First-principles data

crystal  space group  theory  ΔHf [eV atom⁻¹]  measured
monoclinic Na2Ca3PuO6  C2/m, monoclinic  r²SCAN+U  -2.96  -
Zr2PdAu  Pmc21  r2SCAN  -0.62  -
rhombohedral UOSeI  R3m, rhombohedral  r²SCAN+rVV10  -1.95  -
Ta2WIr  P4/mmm  r2SCAN  -0.37  -
cubic La2Zr2O7 (lanthanum zirconium oxide)  Fd-3m, cubic  revPBE+D3  -3.47  formation enthalpy -4102 kJ/mol (powder, 298 K, high-temperature oxide melt drop solution calorimetry)
tetragonal GeSiCSn  P-4m2, tetragonal  HSE06  0.55  -
tetragonal SrPt2GeSi  P4/nmm, tetragonal  r2SCAN  -0.92  -
tetragonal Cs4Hg2Br3  P4/mmm, tetragonal  r²SCAN+rVV10  -1.43  -
TiAu4Al3  P4/mmm  PBEsol  -0.41  -
rhombohedral WHf4C5  R3m, rhombohedral  r2SCAN  -0.38  -
Ca3Ni6RuB2  R-3m  r2SCAN  -0.26  -
orthorhombic Ti5Rh4Au  Pmmm, orthorhombic  r2SCAN  -0.72  -